Crystal; Symmetry; System; Method; Remark; Calculated E_gap [eV]; experiment
GeO2; Ima2; -; HSE06 hybrid DFT; -; 5.65; GeO2 (rutile, P42/mnm): band gap 4.6 eV (single crystal, spectroscopic ellipsometry)
RbAuC2; P4/mmm; -; HSE06 hybrid DFT; -; 2.97; -
pyrochlore Tb2Ti2O7; -; -; HSE06 hybrid DFT; 4f levels left out; 4.49; -
SrYON; Pbcm; -; r2SCAN meta-GGA; -; 1.68; -
LaPuNBr3; C2/m; -; HSE06 hybrid DFT; -; 2.31; -
beta-WP2; -; (001)-plane biaxial strain: -1%; WC; -; 0.00; unstrained WP2 (Cmc21): band gap 0 eV (a metal, no gap)
B2PAs; I-42d; uniaxial [001] strain of +1.6%; DD-RSH-CAM; -; 1.80; -
SrZnGaAl2; Imm2; -; r2SCAN meta-GGA; -; 0.00; -
Li2BaCd2Ge2; R-3m; -; r2SCAN meta-GGA; -; 0.00; -
C19H16N2O2S; P-1; -; r²SCAN+rVV10; -; 2.15; -
LaHSe; P-6m2; -; r²SCANh; -; 2.86; -
CaMgF4; Cmc21; -; HSE06 hybrid DFT; -; 9.16; -
Pt4Ag(110) surface; C2/m; t_film = 7.8 Å; r2SCAN meta-GGA; -; 0.00; -
SrMg2Bi2; I4/mmm; (001)-plane biaxial strain: +1%; HSE06 hybrid DFT; -; 0.28; -
CsNa2PuI6; R3; -; HSE06 hybrid DFT; -; 2.83; -
Cu2ZnSnS4; I-42m; -; HISS; -; 1.65; -
TaIr3Al2; P4/mmm; at 5 GPa; DFT (PBEsol); -; 0.00; -
BiMgCdAlTe2; Imm2; -; G0W0 with spin-orbit coupling; -; 0.68; -
Cs2K3NaH4Br2; Amm2; -; DSH; -; 5.43; -
YbPtSn; P-62m; -; HSE06 hybrid DFT; -; 0.00; -
Al5Sb3Te3; Pmm2; -; r2SCAN meta-GGA; -; 1.15; -
Cd2PAt; I-42d; -; TASK; -; 2.07; -
Co2ZnSn; Fm-3m; (110)-plane biaxial strain: +2.4%; PBEsol+SOC; -; 0.00; -
Y6Cu8P8O3; C222; -; HSE06 hybrid DFT; -; 0.00; -